Calculated properties

Compound	Symmetry	Case	experiment	Functional	Remark	Result
CsRhS2	R-3m	-	-	HSE06	-	calculated energy gap 2.13 eV
Y₂OS₂	P2₁/c	Y vacancy, 4e position (0.08, 0.14, 0.32), grown under conditions most conducive to this defect	-	r2SCAN with HSE06 band edges	further charges may be stable	formation energy (charge +3, Fermi level at VBM) 2.36 eV; formation energy (charge +1, Fermi level at VBM) 3.30 eV; formation energy (charge -1, Fermi level at VBM) 5.46 eV; formation energy (charge -2, Fermi level at VBM) 6.07 eV; formation energy (charge -3, Fermi level at VBM) 7.16 eV
MgHg2Te3	Imm2	(100) surface, 9.2 Å film	-	HSEsol	doubtful: it includes the strain energy of another functional's geometry	surface energy σ 0.24 J/m2
BiRuO4	C2/c	-	-	r2SCAN	-	2p-projected electron count per O site in the occupied bands 4.9; VBM-referenced center of mass of the occupied O 2p partial DOS -3.67 eV
MgAu (110)/boron arsenide (110) junction	-	-	-	r2SCAN+rVV10	-	shortest interatomic distance across the interface 2.28 Å; interface dipole (ID) -1.09 eV
TiMoZn2	P4/mmm	-	-	r2SCAN	-	optical dielectric constant (real part, 633 nm) 5.9; imaginary part of the dielectric function at 633 nm 26
InGaSe2	Cm	-	-	LDA	-	atomic volume 23.2 Å³/atom
Ta₅Hf	Cmmm	-	-	r2SCAN	-	stiffness coefficient c11 257 GPa; stiffness coefficient c12 121 GPa; stiffness coefficient c13 143 GPa; stiffness coefficient c22 266 GPa; stiffness coefficient c23 160 GPa; stiffness coefficient c33 235 GPa
BiSiF7	P21	-	-	r2SCAN	signs depend on the cell's orientation	r22 -1.93 pm/V; r12 -1.61 pm/V; r61 -1.02 pm/V; r43 -1.01 pm/V; r32 -0.52 pm/V; r63 -0.31 pm/V
SiO₂ (silicon dioxide)	I-42d	(310) face, alternative termination	SiO2 (phase not stated): mean surface energy 0.2577 J/m² (powder, filler surface in air, sum of dispersion and polar components, gravimetric wetting measurement)	r2SCAN	perhaps lowered by a distortion	surface energy σ 1.38 J/m2
Sn₃TaSSe₇	P3m1	under biaxial strain of -0.5% in the (0001) plane	-	BEEF-vdW	-	calculated energy gap 0.00 eV
AlInBAs₃	Pmn2₁	with the lattice vectors of InAlBP₃	-	B1WC	-	calculated energy gap 0.88 eV
K2Ce(PO4)2	P21/c	-	band gap 2.46 eV (optical absorption)	HSE06	-	calculated energy gap 3.12 eV
β-NaFeO2-type magnesium silicon nitride	-	N interstitial	-	HSE06	-	trap level E_t − E_v (−1/−3) 5.13 eV; trap depth E_c − E_t (−1/−3) 0.40 eV
Pd₂YbGe₂	I4/mmm	-	-	r2SCAN	-	N(E_F) 0.83 per eV per atom
C₇H₁₂N₂O₆	P2₁	-	-	r2SCAN+rVV10	-	conduction-band density-of-states effective mass 2.7 m_0; conduction-band effective DOS at 300 K 1.1e+20 cm^-3; spacing of the two lowest CBs 0.68 eV; effective mass (holes) 3.4 m_0; m*_DOS,h 7.7 m_0; N_V (300 K) 5.3e+20 cm^-3